By experiment, one obtains for MnPt (P4/mmm, 2 atoms per cell, diffraction) a unit cell volume of 29.32 Å³.